Within r2SCAN+rVV10, Ta₄Pd₃Se₁₆ in C2/m, no. 12 is found to have a N(E_F) with SOC of 0.23 per eV per atom.

Within r2SCAN+rVV10, Cs₅Br₄Cl in Immm, no. 71 is found to have an energy separation between the two highest valence bands of 0.00 eV.

Within TPSS, TiWVC₃ in P3m1, no. 156 (biaxially strained by +1% in the (101̄0) plane, cell otherwise fixed) is found to have a computed energy band gap of 0.00 eV.

Lu₄B₃C₄ in C2/m, no. 12 was studied in DFT-r2SCAN, where its magnetic moment equals 0.00 μB/atom.

Ba₂SbO₂SBr in P2₁/m, no. 11 was studied in r2SCAN+rVV10, where its electron mass parallel to the b-axis equals 0.70 m_0, its electron effective mass perpendicular to the ab plane equals 0.88 m_0 and its effective electron mass in the a direction equals 7.9 m_0.

Y₆BiSe₄ in Cmcm, no. 63 was studied in DFT-r2SCAN, where its average volume per atom equals 25.8 Å3/atom.

Zr5Ru4Cu in P4/mmm was studied in DFT-r2SCAN, where its EFG V_zz (Cu) equals 0.91 ×10²¹ V/m², its η_Q(Cu) equals 0.00, its Cu NQCC (absolute value) equals 4.87 MHz and its Cu NQR frequency ν_NQR (highest line) equals 2.43 MHz.

Ti₃Au₂Ga₃ in Immm, no. 71 was studied in DFT-r2SCAN, where its bare intraband plasma frequency ħω_p equals 2.98 eV, its minimum principal-axis bare plasma energy ħω_p,min equals 2.44 eV, its first (lowest) plasmon energy equals 13.77 eV, its α_s (opaque sample) equals 43 %, its fraction of daylight transmitted by a 10-nm-thick film equals 21 % and its width of the hyperbolic region equals 0.00 eV.

Li₂MgRuO₄ in P2/m, no. 10 was studied in DFT-r2SCAN, where its magnetic moment equals 0.00 μB/atom.

C₁₂H₁₂GdNaO₁₂ in C222₁, no. 20 was studied in r2SCAN+rVV10 shifted to the HSE06 gap, where its n(0) equals 1.68, its optical dielectric constant equals 2.83, its refractive index at 589 nm equals 1.72, its zero-frequency electronic birefringence Δn(0) equals 0.204, its Δn at 589 nm equals 0.242 and its Abbe value equals 25.

Be2SnPbAs4 in I-4 was studied in DFT-HSE06, where its computed energy band gap equals 0.60 eV.

manganese diphosphide in Pnnm, no. 58 was studied in DFT-r2SCAN, where its heat of formation equals -0.40 eV atom⁻¹.

In₅P₃As₂ in Imm2, no. 44 was studied in DFT-PBEsol, where its lowest q = 0 optical phonon frequency ν_opt (minus sign if imaginary) equals 45.76 cm⁻¹, its lattice thermal conductivity (κ_xx + κ_yy + κ_zz)/3 at 300 K equals 26.12 W/(m K) and its mean κ_lat of the monoisotopic crystal at T = 300 K equals 26.19 W/(m K).

Sr₂LuPaO₆ in P2₁/c, no. 14 was studied in DFT-r2SCAN, where its conduction-band density-of-states effective mass equals 17 m_0, its CB effective density of states at 300 K equals 1.8e+21 cm^-3, its gap to the next-higher conduction band equals 0.00 eV, its hole mass equals 1.5 m_0, its m_h* (DOS) equals 4.3 m_0 and its valence band effective density of states N_v at 300 K equals 2.3e+20 cm^-3.

Within DD-RSH-CAM, GaSc3N4 in R-3m is found to have a computed lowest direct bandgap of 2.931 eV.

Y₉Mg₄Pt in P6₃/mmc, no. 194 was studied in DFT-r2SCAN, where its average Bader volume of Y equals 26.9 Å^3, its average Bader volume of Mg equals 30.9 Å^3 and its average Bader volume of Pt equals 39.5 Å^3.

K₃CmAs₂S₈ in C2/c, no. 15 was studied in r2SCAN+rVV10, where its total magnetization equals 7 μB per formula unit and its saturation magnetization equals 0.22 T.

Within r2SCAN+rVV10, Pt₃Sn(111) on top of Al₂O₃(112̄0) (corundum structure) (remark: this method failed a lab check: a work of adhesion's change between two substrates) is found to have a work of separation of 0.850 J/m², an effective work of adhesion min(W_sep, 2γ_metal) of 0.851 J/m² and an angle of contact of 120 °.

Au₅Pt₃ in P4/mmm, no. 123 was studied in DFT-PBEsol, where its lowest q = 0 optical phonon frequency ν_opt (minus sign if imaginary) equals 31.85 cm⁻¹.

Within DFT-r2SCAN, HfNbMo2 in Fm-3m is found to have an unscreened plasma frequency of 7.95 eV, an rms electron group velocity at E_F of 6.12 ×10⁵ m/s and a figure of merit ρ_0λ of 5.22 ×10⁻¹⁶ Ω m².

Pd5Al6 in Immm was studied in DFT-r2SCAN, where its real relative permittivity (n² − k²) at 633 nm equals -10 and its imaginary part of the relative permittivity at 633 nm equals 6.4.

Within optB86b-vdW, boron sulfide in R3̄, no. 148 is found to have an average volume per atom of 17.8 Å3/atom. In experiments on B2S3 (P21/c), the volume is 20.04 Å³/atom (diffraction).

Fr2GeAs2 in Ibam was studied in PET-MAD-S 1.6 (machine-learned potential), where its average volume per atom equals 37.9 Å3/atom.

a SrSnS₂(010) slab in P2₁/m, no. 11 (6.2 Å thick layer) was studied in EV93, where its conduction band minimum below the vacuum level equals 3.25 eV.

cobalt in P6/mmm, no. 191 was studied in DFT-r2SCAN, where its worst-axis resistivity scaling figure of merit ρ_0 × λ equals 7.16 ×10⁻¹⁶ Ω m² and its degree of transport spin polarisation equals 46 %.

BiAuO₂ in R3̄m, no. 166 was studied in DD-RSH-CAM with spin-orbit coupling, where its computed energy band gap equals 1.66 eV.

A Zr antisite on the Ca site in CaZr(SO₄)₃ in R3c, no. 161 (in the growth limit that most favours this defect) was studied in r2SCAN with HSE06 band edges (remark: further charges may be stable), where its formation energy ΔE_f with the Fermi level at the center of the bandgap equals 0.24 eV.

Within DFT-r2SCAN, Eu₂TiO₅ in Pnma, no. 62 is found to have a europium phonon band centre of 136 cm⁻¹, a titanium phonon band centre of 354 cm⁻¹ and an oxygen phonon band centre of 401 cm⁻¹.

An interstitial He atom in Ni₂Al₃Si in I4/mmm, no. 139 was studied in DFT-r2SCAN, where its change in total cell magnetisation on addition of one helium atom equals 0.00 Bohr magnetons.

Within DFT-HSE06, ZnBe₂O₃ in Imm2, no. 44 is found to have a magnetic moment of 0.00 μB/atom.

Within r2SCAN+U, nickel orthosilicate olivine is found to have a ratio of bulk modulus to shear modulus of 2.01, a speed of sound (longitudinal) of 7.42 km/s, a speed of sound (transverse waves) of 4.06 km/s, an average sound speed v_avg of 4.53 km/s, a Debye temperature θ_D of 622 K and a minimum lattice thermal conductivity of 1.8 W/(m K). Experiment gives it a longitudinal speed of sound of 7.2 km/s (olivine structure, polycrystal, bulk density 4.798 g/cm3), a transverse speed of sound of 4.049 km/s (olivine, 298 K, Hill average from measured single-crystal elastic constants, Brillouin scattering), a mean speed of sound of 4.464 km/s (measured elastic constants) and a Debye temperature of 615 K (single crystal, from elastic constants, mean sound speed from measured single-crystal elastic constants).

hafnium ditelluride in P6₃mc, no. 186 was studied in MS0, where its computed energy band gap equals 0.00 eV.